AgNiI4 (space group C2, #5), +4.5% shear strain between [010] and [100] by GAM -> net magnetization 0.00 μB/atom
BaCaBeSb2 (space group Cmc2_1, #36), at 2 GPa by N12 -> calculated band-gap energy 0.00 eV
Co4Al3Si (space group R3, #146) by LDA -> electronic DOS in a window of about ±0.2 eV centered on the Fermi energy 0.824 states/eV per atom
LaZn3As3 (space group Pnma, #62), Pr replacing La, in the growth that favours it most by r2SCAN with HSE06 band edges -> formation energy E_f of the defect with charge 0 for a Fermi level at the top of the valence band 0.11 eV
AgScP2O7 (space group C2, #5) by r2SCAN -> C11 232 GPa, C12 85.3 GPa, C13 97.4 GPa, C22 174 GPa, C23 119 GPa, C33 202 GPa
Ag3(AsF6)I2 (space group C2/m) by r2SCAN+rVV10 -> E(VB) − E(VB−1) 0.59 eV
Na2MnAlH6 (space group Fm-3m) by r2SCAN -> density ρ 2.64 g/cm^3, cohesive energy (E_coh) 2.34 eV atom⁻¹
Ti2MnAl (space group P4/mmm) by r2SCAN -> reflectivity (450 nm) 61 %, reflectivity (550 nm) 58 %, reflectivity (633 nm) 55 %, reflectivity (650 nm) 55 %
AgCuInF6 (space group C2/c, #15) by r2SCAN shifted to the HSE06 gap -> refractive index at 589 nm in a direction 43° from the a axis 1.52, refractive index at 589 nm for light polarized along b 1.61, RI at 589 nm (44° from the c axis) 1.62
VCo3 (space group Pm-3m, #221) by LDA -> electronic DOS in a window of about ±0.4 eV centered on the Fermi energy 1.052 states/eV per atom
La3Ge2Si4 (space group C2/m, #12) by r2SCAN -> free-carrier plasma energy without interband screening 4.93 eV, lowest principal unscreened plasma frequency 3.45 eV, lowest plasmon frequency 13.78 eV, plasmonic quality factor −ε1/ε2 at 633 nm 0.54, total solar absorptance of an opaque surface 37 %, visible light transmittance of a 10 nm film 29 %
Dy(IO3)3 (space group P2_1/c, #14), O self-interstitial by r2SCAN with HSE06 band edges (remark: 4f levels left out) -> (3+/2+) charge transition level below the CBM 4.74 eV, (2+/1+) charge transition level above the VBM 1.16 eV, (2+/1+) charge transition level below the CBM 3.74 eV, (1+/0) charge transition level above the VBM 1.37 eV, (1+/0) charge transition level below the CBM 3.53 eV
BaMn2Ge2(101) surface (space group I4/mmm, #139), 3.8 Å film by r2SCAN (remark: doubtful: it includes the strain energy of another functional's geometry) -> surface energy σ 0.94 J/m^2
GdSi (space group Pnma, #62) by r2SCAN -> C11 157 GPa, C12 59.4 GPa, C13 49.1 GPa, C22 175 GPa, C23 35.4 GPa, C33 179 GPa
C5H3NO5 (space group C2/c, #15) by r2SCAN+rVV10 -> electron density-of-states effective mass 11 m0, effective density of states for electrons at T = 300 K 8.7e+20 cm⁻³, energy separation between the two lowest conduction bands 0.00 eV, effective mass of a hole (m*h) 2.6 m0, mh* (DOS) 4.5 m0, valence-band effective DOS at 300 K 2.4e+20 cm⁻³
TlPuO(AsO4) (space group C2/c) by r2SCAN+U -> mean atomic volume 16.8 Å^3/atom
α-SnO (space group P4/nmm), In on Sn's site next to a vacancy of Sn by HSE06 -> M_tot (q = -1) 0 μB, M_tot (q = -3) 0 μB
Y2AuGa7 (space group P4mm, #99) by r2SCAN -> CIE L* 84, redness (a*) 1, b* value 2, CIELAB chroma C* 2
Cs5Pt2At (space group I4/mcm, #140) by r2SCAN -> energy above the ground-state hull 30 meV atom⁻¹, density ρ 5.63 g/cm^3, formation energy per atom including spin-orbit coupling -0.403 eV atom⁻¹
NiCoTe6 (space group R-3, #148) by r2SCAN -> mean atomic volume 23.7 Å^3/atom
Cu3Sb (space group P63/mmc) by r2SCAN -> incompressibility 110 GPa
Sr2CuO2F2 (space group I4/mmm, #139) by r2SCAN -> energy above the ground-state hull 22 meV atom⁻¹, cohesive energy (E_coh) 5.04 eV atom⁻¹, density ρ 5.11 g/cm^3
GeSiO4 (space group I4_1md, #109), +3% biaxial strain in the (001) plane by rigid-ion Morse (force field) -> E_strained − E_unstrained 19.74 meV atom⁻¹, average in-plane stress (tensile positive) 10.90 GPa
C7H3NO6U (space group P2_12_12_1, #19) by r2SCAN+rVV10 -> a-axis hole effective mass 6.9 m0, effective mass of holes in the b direction 7.2 m0
Hf4ZrAg5 (space group P4/mmm, #123) by r2SCAN+SOC (remark: doubtful) -> electronic DOS in a window of about ±0.2 eV centered on the Fermi energy 0.967 states/eV per atom
marcasite-type RuN2 by r2SCAN -> G 180 GPa, tensile modulus 453 GPa, Poisson's ratio σ 0.26, density ρ 7.96 g/cm^3, bulk modulus −V(∂P/∂V) 305 GPa, Ranganathan–Ostoja-Starzewski anisotropy index 1.2; vs experiment: bulk modulus 330 GPa (equation of state)
Li2InGaO4 (space group I-4, #82) by MACE-MPA-0 (machine-learned potential) -> frequency of the lowest Γ-point optical mode (negative values denote imaginary frequencies) 159.7 cm^-1
cubic ZrOS by r2SCAN -> absolute value of eQV_zz/h at the oxygen nucleus 1.55 MHz, highest NQR transition frequency for O 0.466 MHz, Vzz at the S nucleus -1.86 ×10²¹ V/m², S quadrupolar asymmetry parameter ηQ 0.00, absolute value of eQV_zz/h at the sulfur nucleus 3.12 MHz, highest NQR transition frequency for S 1.56 MHz
ζ-Mn2N (space group Pbcn), neutral N vacancy, N-rich by r2SCAN -> formation enthalpy 1.34 eV
CeRuIn2 (space group Cmcm, #63) by r2SCAN -> mean atomic volume 22.5 Å^3/atom
NbS (space group P-6m2, #187) by r2SCAN -> ε2^inter(3 eV) 21, ε2^inter(5 eV) 5.7
TiTaNbRu3 (space group P3m1, #156) by PBEsol (remark: without LO-TO splitting) -> maximum zone-center phonon frequency (no LO-TO splitting) 220 cm^-1